Computed values

Compound	Space group	Case	Method	Remark	Result	measured
B3PAsSb	#44	-	OFR2	-	hole mass (harmonic mean over directions) 0.237 m_e	-
Fm-3m Mg2Si(110) on Fm-3m NaI(110)	-	-	r2SCAN+rVV10 with HSE06 band edges	-	valence offset (film less substrate) 3.24 eV; conduction offset (film less substrate) -0.695 eV	-
Ta2WAl	#123	-	GGA-PBEsol	without LO-TO splitting	highest zone-center phonon 306 cm-1	-
La6YAg2	#12	-	r²SCAN	-	energy above hull 7 meV/atom; cohesive energy 3.84 eV/atom; density 6.42 g/cm³	-
CsGd2CuS4	Cmcm	-	r2SCAN+rVV10	-	formation energy -1.90 eV/atom	-
Ba2BiAlS5	#36	-	r2SCAN+rVV10	-	quadrupole coupling size (Al) 5.60 MHz; highest NQR line (Al) 1.61 MHz	-
Ta5Mn4Co	#123	-	PET-OMat-S (machine-learned potential)	without LO-TO splitting	highest zone-center phonon 284 cm-1	-
Nb2AsS10	#18	-	HSE06	-	computed band gap 1.81 eV	-
CH4N2S	#14	-	LDA	doubtful	electron effective mass 0.78 m_e	-
LaNiIrO6	#1	double counting: following, bands: pbesol, kelvin: 600	PBEsol+DMFT at 600 K	-	magnetic ions' share of the states at the poorer edge of the gap by DMFT, taken as 0 if there is no gap or a wide band sets it 0.00 %	-
cubic ZnO2	-	-	r²SCAN	-	highest phonon frequency 882 cm-1; mean phonon frequency 359 cm-1; Debye temperature of the mean phonon frequency 689 K; widest phonon gap 411 cm-1; zero point energy 66.8 meV/atom; isochoric specific heat at 298 K 0.592 J/(g K)	-
TiTaCr4	#216	under biaxial strain of +1% in the (110) plane	r²SCAN	without LO-TO splitting	highest zone-center phonon 412 cm-1	-
CoSnS	Pmn21	-	r²SCAN	-	interband ε2 (3 eV) 15; interband ε2 (5 eV) 10	-
SnSeS	#10	-	r2SCAN+D3(BJ)	-	volume 24.7 Å³/atom	-
beta-NaBH4	#137	n-type carriers	HSE06 + SOC	-	Seebeck coefficient at 600 K (doping 1e+18 per cm³) -620 μV/K; Seebeck coefficient at 600 K (doping 1e+19 per cm³) -423 μV/K; Seebeck coefficient at 600 K (doping 1e+20 per cm³) -242 μV/K; Seebeck coefficient at 600 K (doping 1e+21 per cm³) -108 μV/K	-
Ti3Ni5Al4	#25	-	BEEF-vdW	-	density of states within about 0.4 eV of the Fermi level 0.793 states/eV per atom	-
Na2TlMnCl6	#146	-	r2SCAN+U+rVV10	-	band centre from the valence band top (filled shells, Cl 3p) -2.66 eV	-
Pd6PtAg	#123	-	r2SCAN + SOC	-	spin magnetisation 0.24 T	-
ZrCoNi4	F-43m	-	r²SCAN	-	field gradient Vzz (Zr) 0.00 ×10²¹ V/m²; field gradient Vzz (Co) 0.00 ×10²¹ V/m²; field gradient Vzz (Ni) -1.13 ×10²¹ V/m²; field gradient's asymmetry (Ni) 0.00; quadrupole coupling size (Ni) 4.44 MHz; highest NQR line (Ni) 2.22 MHz	-
hexagonal Mn2P	-	-	r²SCAN	-	rms displacement at 298 K (Mn, c) 0.072 Å; rms displacement at 298 K (Mn, perpendicular to c) 0.069 Å; rms displacement at 298 K (P, c) 0.069 Å; rms displacement at 298 K (P, perpendicular to c) 0.068 Å	-
K2SeBr6	#128	-	r2SCAN+rVV10 with HSE06 band edges	-	n type limit below conduction band 0.59 eV	-
PbFe2I6	#12	-	HSE06	doubtful: it includes the strain energy of another functional's geometry	formation energy -0.73 eV/atom	PbFe2I6 (phase not stated): formation enthalpy = -425.1 kJ/mol
YSc2Pt	#71	-	r²SCAN	-	formation energy -0.69 eV/atom	-
AlTaO4	#12	-	r²SCAN	-	density 6.406 g/cm³; mean distance to the nearest neighbour 1.863 Å; lattice constant a 12.13 Å; lattice constant b 3.778 Å; lattice constant c 6.457 Å; β of the conventional cell 107.7 °	a = 12.135, b = 3.776, c = 6.449 Å (database entry for the structure in Z. Anorg. Allg. Chem. 596, on the paper's own axes); AlTaO4 (alumotantite, Pbcn): density = 7.47 g/cm³
amorphous HfO2	-	interstitial Fe	HSE06	this method failed its lab check; a learned potential made the glass	standard deviation over sites of the transition level above valence band (+3/+2) 0.29 eV; standard deviation over sites of the transition level above valence band (+2/+1) 0.19 eV; standard deviation over sites of the transition level above valence band (+1/0) 0.27 eV	-
Ac2H5	#141	-	r²SCAN	-	resistivity times mean free path along worst axis 56.0 ×10⁻¹⁶ Ω m²	-
TiSnNbO6	P-31c	119Sn Mössbauer spectrum	r²SCAN	-	isomer shift against CaSnO3 or SnO2 (Sn) 0.97 mm/s; quadrupole splitting (Sn) 0.10 mm/s; field gradient Vzz (Sn) -1.16 ×10²¹ V/m²; field gradient's asymmetry (Sn) 0.00	-
Ag2GeO3	#36	n-type carriers	HSE06 + SOC	-	Seebeck coefficient at 300 K (doping 1e+18 per cm³) -364 μV/K; Seebeck coefficient at 300 K (doping 1e+19 per cm³) -178 μV/K; Seebeck coefficient at 300 K (doping 1e+20 per cm³) -51 μV/K	-
Hg0.5Zn0.5S0.5Se0.5/Mg0.4375Cd0.5625S interface, coherently strained to (001)-oriented Cd0.625Mg0.375S	-	-	HSE06 + SOC	-	electron barrier from the first layer into the second 0.859 eV; hole barrier from the first layer into the second 0.946 eV; computed first layer's gap 1.177 eV; computed second layer's gap 2.983 eV	-
amorphous Si85Sr15 oxynitride with 52% N	-	-	r2SCAN+rVV10	a learned potential made the glass	mean Born charge (N) -2.21 e; mean Born charge (O) -1.90 e; mean Born charge (Si) 3.11 e; mean Born charge (Sr) 2.54 e	-
InAl2Ga3N6	P1	-	MN15-L	-	hole mass (harmonic mean over directions) 0.518 m_e	-
tetragonal SrTiO3	#140	-	HSE06	-	computed least direct gap 3.39 eV	band gap = 3.26 eV (perovskite, single crystal, 3 K, optical absorption)